Calculated properties

We ran GGA-PBE on NaYCl4 [P2/c] and found that its density is 2.44 g cm⁻³, its formation energy with respect to competing phases is -1 meV/atom and its atomisation energy per atom is 4.02 eV/atom.
When CaGe(OH)6 [R3] is calculated with r²SCAN+rVV10, the density is 2.97 g cm⁻³, the formation energy with respect to competing phases is 13 meV/atom and the atomisation energy per atom is 4.27 eV/atom.
When Ag1 Sn2 [Fm-3m, cubic] is calculated with GGA-PBEsol (remark: doubtful), the DOS within ~0.2 eV of E_F is 0.534 states/eV per atom and the mean Fermi velocity ⟨v_F⟩ is 10.21 10⁵ m/s.
We ran r²SCAN on Cu3 Ir2 Os3 [P-6m2, hexagonal] and found that its K_0 is 279 GPa.
When ordered Sn0.25Si0.75 [P3m1, trigonal] (-1.6% biaxial strain in the (0001) plane) is calculated with PET-OMat-S (machine-learned potential), the ΔE vs. the undeformed cell is 5.944 meV/atom and the direction-averaged in-plane stress σ_ip (positive for tension) is -2.556 GPa.
When K1 Li1 O2 Zn1 [I-4m2, tetragonal] is calculated with r²SCAN+rVV10, the enthalpy of formation is -1.72 eV/atom.
We ran an independent-particle absorption spectrum (r²SCAN, shifted to HSE06's gap) on Hg6TaTe4F9 [R3] and found that its birefringence Δn at 589 nm is 0.011, its n(589 nm) is 2.10 and its computed energy of the absorption threshold above the fundamental gap is 0.17 eV.
We ran r²SCAN on beta-HfNBr and found that its density is 7.93 g cm⁻³, its formation energy with respect to competing phases is -148 meV/atom and its atomisation energy per atom is 6.10 eV/atom.
When hexagonal Li3Sb [P63/mmc] is calculated with BLYP+D3(BJ), the mean atomic volume is 17.2 A^3/atom. When Li3Sb (P63/mmc) is measured, the volume is 19.88 Å³/atom (diffraction).
We ran GGA-PBEsol on Al2 In1 Pt3 [P6/mmm, hexagonal] and found that its phonon-limited electrical resistivity at room temperature in the lowest-resistivity direction is 3.79 uOhm cm, its electrical resistivity anisotropy ratio (max/min) is 10.04, its ρ_ph(77 K) from Ziman's resistivity formula is 1.82 uOhm cm, its phonon-limited TCR at room temperature is 0.35 % per K, its Drude transport lifetime τ_tr at room temperature is 14.7 fs and its DFT-PBEsol intraband plasma frequency is 5.94 eV.
When hcp Tc(0001) surface [P6_3/mmc, hexagonal] is calculated with GGA-PBE, the surface formation energy is 2.25 J/m2.
When Li1 Y1 Zn2 [Fm-3m, cubic] is calculated with GGA-PBEsol, the computed E_g is 0.00 eV.
We ran r²SCAN on Al1 As1 Mn4 V2 [P4/mmm, tetragonal] and found that its density is 6.23 g cm⁻³, its formation energy with respect to competing phases is 105 meV/atom, its atomisation energy per atom is 3.85 eV/atom and its DOS(E_F) is 0.43 per eV per atom.
We ran HSE on Hg1 S2 Tl2 [C2/m, monoclinic] and found that its computed minimum vertical gap between the valence and conduction bands is 1.45 eV and its computed fundamental gap including spin–orbit effects is 1.34 eV.
When Na1 O8 Sb3 [I222, orthorhombic] is calculated with r²SCAN, the enthalpy of formation is -1.49 eV/atom.
When Sc2AlN3 [I4/mmm] (+4.5% uniaxial strain along [001]) is calculated with GGA-PBEsol, the elastic stiffness coefficient c33 is 244.9 GPa, the elastic stiffness coefficient c44 is 171.2 GPa, the ΔE vs. the undeformed cell is 18.41 meV/atom, the stress along the uniaxial loading direction (positive for tension) is 11.94 GPa, the Poisson's ratio (Hill) is 0.177 and the isotropic aggregate V_P is 9.765 km/s.
When Pt3 Ru1 [Pm-3m, cubic] (double counting: fixed, kelvin: 600) is calculated with PBEsol+DMFT at 600 K with a fixed double counting, the proportion of states on the magnetic ions at the poorer edge of the DMFT band gap, defined as 0 if the gap is absent or set by a broad band is 0.0 %.
When hexagonal MnScO3 is calculated with r²SCAN, the largest atomic magnetic moment is 3.13 μB. When it is measured, the ordered moment is 4 μB (hexagonal YMnO3 type, for Mn, approximate, neutron diffraction).
When Ca1 F6 Si1 [Fm-3m, cubic] is calculated with GGA-PBEsol, the average high-frequency dielectric constant is 1.849, the zero-frequency electronic refractive index (directional average) is 1.360 and the n_e − n_o is 0.000.
When TiTaAl2 [I4/mmm] is calculated with GGA-PBEsol, the K_0 is 144 GPa.
We ran r²SCAN on F6 Ga1 Na1 Tl2 [P2_1, monoclinic] and found that its enthalpy of formation is -2.56 eV/atom.
We ran r²SCAN+rVV10 on Cr1 Mn4 S5 [Cmc2_1, orthorhombic] and found that its mean atomic volume is 20.8 A^3/atom.
We ran r²SCAN+D4 on Br2 Sb1 [P4/nbm, tetragonal] and found that its density is 4.85 g cm⁻³.
When C1 Er1 Mo2 Si2 [P4/mmm, tetragonal] is calculated with r²SCAN, the enthalpy of formation is -0.46 eV/atom.